DFT results

Sr3US7 (Imm2, #44) by hybrid DFT (HSE06) → calculated E_gap 2.11 eV
Ti10PdSb5 (I422, #97) by DFT (r2SCAN) → position of the reflectivity dip 530 nm, dip reflectivity R_dip 39 %
MgO (P63mc, #186) by rigid-ion Morse (force field) → lowest zone-centre optic mode frequency (negative when imaginary) 39.02 cm⁻¹
Cm2Ta2O7Cl2 (C2/m) by DFT (r2SCAN) → maximum spin moment within an atomic sphere 6.44 Bohr magnetons
YCoCuSi2 (I-4m2) by DFT (r2SCAN) → enthalpy of formation -0.65 eV per atom
K2CoO3 (Cmcm, #63) by r²SCAN+U → K 3p PDOS per atom integrated over occupied states 5.9, K 3p-band center vs. VBM (occupied states) -12.74 eV, Co 3d PDOS per atom integrated over occupied states 6.9, Co 3d-band center vs. VBM (occupied states) -4.06 eV, O 2p PDOS per atom integrated over occupied states 5.0, O 2p-band center vs. VBM (occupied states) -2.32 eV
Mn3(PO4)2(10-2) slab (P21/c, #14), O termination above MnO by r²SCAN+U → outward shift δz of outer O atoms with respect to mid-slab -0.28 Å
Be3ZnTe3S (Imm2), Cm order with 42% unlike pairs by DFT-PBEsol → mean atomic volume 21.3 Å³/atom
CoCN2 (P63/mmc, #194) by hybrid DFT (HSE06) → mean atomic volume 8.8 Å³/atom
Al2TiBr8 (Pnnm, #58) by r²SCAN+U+rVV10 → minimum aluminum–bromine bond distance d_min 2.26 Å, minimum titanium–bromine bond distance d_min 2.71 Å
SrAu2S2 (I41/amd, #141), T/K = 300 by r²SCAN+rVV10 → median MFP of heat-carrying phonons 11 nm, median vg of heat-carrying phonons 1.1 km/s, median relaxation time of heat-carrying phonons 12 ps
amorphous Hf53Lu30Y17 oxide by r²SCAN with HSE06's shift (remark: a learned potential made the glass) → calculated Tauc bandgap Eg 5.463 eV, refractive index (633 nm) 2.042
Mo3Pd2N (P4132, #213) by DFT (r2SCAN) → rms atomic displacement of molybdenum per Cartesian direction at 0 K 0.033 Å, rms atomic displacement of palladium per Cartesian direction at 0 K 0.032 Å, rms atomic displacement of nitrogen per Cartesian direction at 0 K 0.052 Å
half-Heusler MgCuSb by HISS → mean atomic volume 19.8 Å³/atom [expt.: volume = 19.55 Å³/atom (diffraction)]
CuZnGa4 (I4/mcm, #140) by DFT (r2SCAN) → CIE L* 91, a* 0.00, b* value -2, CIELAB chroma C* 2
hexagonal Er(10-10) on a tetragonal HfSiO4(101) substrate by r²SCAN+rVV10 with HSE06 band edges (remark: this method failed a lab check: a barrier's change between two metals on one substrate; 4f levels left out) → Schottky barrier Φn 2.33 eV, Schottky barrier Φp 4.96 eV
BiCuMo2O8 (P1, #1), hole transport by r²SCAN + spin-orbit coupling (remark: The undoped crystal's own electrons and holes change the coefficient by 10 μV/K or more up to 10¹⁸ per cm³ at 600 K and up to 10²⁰ at 900 K, and the second set's often at heavier doping and lower temperature too. Those values, of which some even have their sign reversed, hang on the gap, and on giving electrons and holes the same relaxation time. r2SCAN usually makes a gap too narrow. HSE06 gives these bands a gap of 1.65 eV; The holes are so heavy that they may hop rather than move in bands, which the calculation assumes) → thermoelectric power at 600 K and a carrier density of 1e+18 cm⁻³ 612 μV K⁻¹, thermoelectric power at 600 K and a carrier density of 1e+19 cm⁻³ 574 μV K⁻¹, thermoelectric power at 600 K and a carrier density of 1e+20 cm⁻³ 377 μV K⁻¹, thermoelectric power at 600 K and a carrier density of 1e+21 cm⁻³ 176 μV K⁻¹
Mo2Ag2Cu (I4mm), +0.8% uniaxial strain along [001] by DFT-PBEsol → lowest zone-centre optic mode frequency (negative when imaginary) 79.80 cm⁻¹
tetragonal SrTiN2(001)/cubic InP(100) interface by r²SCAN+rVV10 → ideal work of separation 0.794 J/m^2, closest atomic contact across the interface 2.12 Å, interface dipole potential step ΔV -1.54 eV
Mg2CdSe3 (Cmc21, #36) by DFT (r2SCAN) → modulus of rigidity (G) 16 GPa, E 44 GPa
CsKC2(010) slab (Pnma, #62), film 14.6 angstroms in thickness by DFT (r2SCAN) → calculated direct gap Eg,dir 3.063 eV
MnFe(PO4)2 (Pmn21, #31), T/K = 300 by r²SCAN+U → κL 4.5 W/m-K, monoisotopic lattice thermal conductivity 4.5 W/m-K, lattice thermal conductivity of a polycrystal with 100 nm grains 3.3 W/m-K, lattice thermal diffusivity (D_lat) 1.9 mm²/s, CV 2.34 MJ/(m³ K), heat-capacity-weighted phonon–phonon linewidth in per cent of frequency 2.2
MgVF4 (Cmmm, #65) by r²SCAN+U → electric field gradient Vzz at Mg 0.90 ×10²¹ V/m², EFG asymmetry (Mg) 0.04, Mg quadrupolar coupling magnitude 4.34 MHz, max. NQR freq. (Mg) 1.30 MHz, electric field gradient Vzz at V -0.63 ×10²¹ V/m², EFG asymmetry (V) 0.72
CO2 (Pnma, #62), under 2 GPa pressure by DFT (LDA) → electron effective mass m* 1.01 mₑ
Sr2MgMoO6 (I4/m), (100) surface, ending in O over O by DFT (r2SCAN) → outward shift δz of outer O atoms with respect to mid-slab -0.17 Å
Y2TaNbSi2 (P-4m2, #115) by DFT-PBEsol → electronic DOS in a window of about ±0.2 eV centered on the Fermi energy 1.034 states/eV per atom
C15H9BrMnN3O3 (P-1, #2) by r²SCAN+rVV10 → net magnetic moment μ 0.00 μB/atom
P-6m2 WC(10-10) on I41/amd Mo2N(001) by r²SCAN+rVV10 → ideal work of separation 4.35 J/m^2, closest atomic contact across the interface 2.00 Å, V_CPD 1.80 eV
TlBaF5 (Pmn21, #31) by r²SCAN+rVV10 → density ρ 7.11 g/cm³, E_compound − E_competing phases 28 meV per atom, E_coh 4.31 eV per atom
SrSc2Pt9 (R-3m, #166) by DFT (r2SCAN) → ε′(633 nm) -11, imaginary dielectric function ε2(633 nm) 27
sillimanite (Al2SiO5), H interstitial (H_i), in the growth limit that most favours this defect by r²SCAN with HSE06 band edges → formation energy in the +1 charge state with the Fermi level at the valence band maximum -1.79 eV, formation energy in the 0 charge state with the Fermi level at the valence band maximum 3.57 eV, formation energy in the -1 charge state with the Fermi level at the valence band maximum 7.25 eV
InGa2TeSe2, ultrathin sheet, uniaxial strain of +3% in the sheet plane, transverse to the shortest primitive vector by WC → electron effective mass m* 0.15 mₑ